With r2SCAN meta-GGA, we obtain for Pd$_2$GeO$_6$ (Pnnm, orthorhombic) a V/N of 10.4 Å3/atom.
With DFT (PBEsol), we obtain for Mn$_5$FeC$_2$ (Pmn2$_1$, orthorhombic) (at 4 GPa) a V/N of 8.7 Å3/atom.
With r2SCAN meta-GGA, we obtain for Sr$_2$InTiS$_5$ (Cmc2$_1$, orthorhombic) a V/N of 23.3 Å3/atom.
With r2SCAN meta-GGA, we obtain for PtAgSb (F$\bar{4}$3m, cubic) a V/N of 21.0 Å3/atom.
With r2SCAN meta-GGA, we obtain for Zr$_4$SnC$_2$ (Cmcm, orthorhombic) a V/N of 17.4 Å3/atom.
With r2SCAN meta-GGA, we obtain for La$_3$AgAl$_3$Si$_2$ (P$\bar{6}$2m, hexagonal) a V/N of 22.9 Å3/atom.
With r2SCAN meta-GGA, we obtain for UOsGa5 (P4/mmm) a V/N of 18.2 Å3/atom.
With DFT (PBEsol), we obtain for HgMg3TeSe3 (Amm2) a V/N of 28.3 Å3/atom.
Calculations on Ba3Ga2Al2 (Immm) with r2SCAN meta-GGA yield a V/N of 33.8 Å3/atom.
Calculations on ThMgCu$_2$Si$_2$ (P$\bar{3}$m1, trigonal) with r2SCAN meta-GGA yield a V/N of 17.3 Å3/atom.
Calculations on Ta$_2$Ni$_9$Ir (P$\bar{1}$, triclinic) with r2SCAN meta-GGA yield a V/N of 12.0 Å3/atom.
With r2SCAN meta-GGA, we obtain for Hf2Pt3Cu (P4mm) a V/N of 16.7 Å3/atom.
With r2SCAN+U, we obtain for Zn$_3$Cr$_2$O$_8$ (Cmce, orthorhombic) a V/N of 10.9 Å3/atom.
With HSE06 hybrid DFT, we obtain for Sn$_4$SbAs$_2$ (P1, triclinic) a V/N of 30.2 Å3/atom.
Calculations on indium β-alumina (InAl$_{11}$O$_{17}$) with r2SCAN meta-GGA yield a V/N of 10.7 Å3/atom.
With B3LYP, we obtain for TaCl$_5$ (C2/m, monoclinic) (remark: it relaxed far from the starting structure) a V/N of 103.5 Å3/atom. In the lab, TaCl5 (C2/m) shows a volume of 26.38 Å³/atom (193 K, diffraction).
With r2SCAN meta-GGA, we obtain for BaSiP2O8 (C2/m) (at 1.5 GPa) a V/N of 12.3 Å3/atom.
Calculations on Pt$_4$Al$_3$GaGe$_4$ (P$\bar{4}$3m, cubic) with DFT (PBEsol) yield a V/N of 17.4 Å3/atom.
Calculations on Ir$_5$CuAl$_4$ (P4/mmm, tetragonal) with PET-OMat-S (machine-learned potential) yield a V/N of 13.6 Å3/atom.
Calculations on Ga$_3$Al$_2$AsNP$_3$ (C222$_1$, orthorhombic) (+1.5% biaxial strain in the (001) plane) with GFN1-xTB (tight binding) yield a V/N of 20.2 Å3/atom.
Calculations on Sc3RhNi2 (P4/mmm) with r2SCAN meta-GGA yield a V/N of 15.9 Å3/atom.
With SevenNet-0 (machine-learned potential), we obtain for AgAuICl (Cm, monoclinic) a V/N of 36.7 Å3/atom.
Calculations on SrCuGa$_2$ (Cmcm, orthorhombic) with r2SCAN meta-GGA yield a V/N of 20.9 Å3/atom.
Calculations on Sc$_4$TiP$_5$ (P6$_3$/mmc, hexagonal) with r2SCAN meta-GGA yield a V/N of 18.0 Å3/atom.